DFT results

- LiBe2F5 [P2_1]: DFT (r2SCAN) formation enthalpy -3.4 eV/atom
- PtTe [P63/mmc]: DFT-PBE (remark: doubtful) density of states within about 0.2 eV of the Fermi energy 0.596 states/eV per atom, average band velocity magnitude at E_F 5.822 10⁵ m/s
- LiICl2 [R-3m]: r²SCAN+D4 calculated band gap 1.0 eV
- Tl2WO4 [P-3m1]: DFT (r2SCAN) mass density 7.79 g/cm^3, ΔE vs. competing phases 10 meV per atom, atomisation energy per atom 5.11 eV/atom [experimental value: Tl2WO4 (hexagonal): density 7.854 g/cm³]
- MnPt2Ni9 [P-3m1]: SevenNet-l3i5 (machine-learned potential) bulk modulus 196 GPa
- Mo4AlCP2 [P-3m1], neutral Mo vacancy (next to 3 P), 32-atom cell: DFT-PBE mean radial displacement of the defect's first coordination shell (positive outward) -0.154 angstrom, max. displacement of host atoms 0.188 angstrom
- Ca3BN3 [P4/mmm]: a calculation of effective masses (r²SCAN on HSE06's structure, without spin-orbit coupling) mean hole effective mass m_h* 0.82 m0, m*_DOS,e 0.42 m0, smallest principal value of the conduction-band effective mass tensor 0.32 m0, m*_e along the heaviest axis 0.50 m0, energy separation to the next conduction band at the CBM 0.84 eV, valence-band DOS effective mass 2.92 m0
- rock-salt LiF, under an applied pressure of 12 GPa: WC electron effective mass m* 0.95 m0
- CrB-type TaB: BLYP density of states within about 0.2 eV of the Fermi energy 0.225 states/eV per atom, average band velocity magnitude at E_F 6.121 10⁵ m/s
- B2 ScAg [Pm-3m], +1% [001] uniaxial strain: DFT-PBEsol basal-plane ρλ 10.50 10⁻¹⁶ Ω m², ρ_0λ along c 9.859 10⁻¹⁶ Ω m², strain energy 0.087 meV per atom, stress along the uniaxial loading direction (positive for tension) 0.297 GPa
- Zr2TlC MAX phase: DFT-PBEsol smallest principal value of the phonon-limited resistivity tensor at room temperature 10.11 μΩ·cm, electrical resistivity anisotropy ratio (max/min) 5.97, resistivity of a square wire of width 8 nm at room temperature 21.4 μΩ·cm
- W2IrCu [Pmm2]: SevenNet-l3i5 (machine-learned potential) formation enthalpy 0.0 eV/atom
- KYS2 [R-3m]: PET-OMAD-S (machine-learned potential) average volume per atom 25 Å^3/atom [experimental value: volume 25.54 Å³/atom (293 K, diffraction)]
- calcite CaCO3: DFT-PBEsol lowest q = 0 optical phonon frequency ν_opt (minus sign if imaginary) 99.16 cm⁻¹
- Ta2NbN3 [Amm2]: MACE-MPA-0 (machine-learned potential) G_VRH 171.3 GPa, Hill-averaged Young's modulus 451.3 GPa, ν_VRH 0.317, speed of sound (longitudinal, polycrystalline) 7.117 km/s, transverse elastic wave velocity in the polycrystal 3.683 km/s, elastic Debye temperature θ_D 553.8 K
- ZrCuGe2 [P4/nmm]: r²SCAN+rVV10 formation enthalpy -0.5 eV/atom
- Zr2MoN [P6_3/mmc]: DFT-PBE density of states within about 0.2 eV of the Fermi energy 1.052 states/eV per atom
- Dion–Jacobson layered perovskite RbCa2Ta3O10: DFT (r2SCAN) mass density 6.27 g/cm^3, atomisation energy per atom 6.72 eV/atom
- WReP [Pnma]: DFT (r2SCAN) total magnetic moment per atom 0.0 μB/atom
- HfOBr [P4/nmm]: r²SCAN+rVV10 formation enthalpy -2.3 eV/atom
- mullite-type Bi2Al4O9: DFT (r2SCAN) mass density 6.21 g/cm^3, ΔE vs. competing phases -28 meV per atom, atomisation energy per atom 5.63 eV/atom [experimental value: density 6220 kg/m³]
- monoclinic LiMnO2 [C2/m]: r²SCAN+U calculated E_g (direct) 2.08 eV
- FrLaO2 [P6_3/mmc]: hybrid DFT (HSE06) calculated E_g (direct) 4.13 eV, mass density 7.52 g/cm^3, ΔE vs. competing phases -14 meV per atom
- K3MnF6 [P2_1/c]: r²SCAN+U (remark: the magnetic order is undecided) total magnetic moment per atom 0.4 μB/atom
- KTlCl2 [Fm-3m]: DFT (r2SCAN) calculated E_g (direct) 4.75 eV
- CaVHO2 [I4/mcm]: r²SCAN linear response, mean field T_N^MFA (linear response) 723 K
- 1T-PtS2 [P-3m1]: HSE06 with spin-orbit coupling difference between the direct and fundamental band gaps (HSE06+SOC) 0.32 eV, E_g(HSE06) − E_g(HSE06+SOC) -0.08 eV
- Ag3Cd [P63/mmc], neutral Ag-on-Cd antisite, 24-atom cell, Ag-rich: DFT-PBEsol formation enthalpy 0.0 eV
- Cd3CoNiO6 [R-3c]: PBE+U maximum local spin moment 1.440 Bohr magnetons
- LuF3 [P-3m1], (10-10) surface, film thickness 13.4 Å: PET-OMAD-S (machine-learned potential) surface energy 0.3 J m-2
- Sr2YReO6 [P21/c]: DFT (r2SCAN) mass density 6.55 g/cm^3, ΔE vs. competing phases 19 meV per atom, atomisation energy per atom 6.13 eV/atom
- Na5O2Cl [I4/mcm]: hybrid DFT (HSE06) calculated E_g (direct) 1.88 eV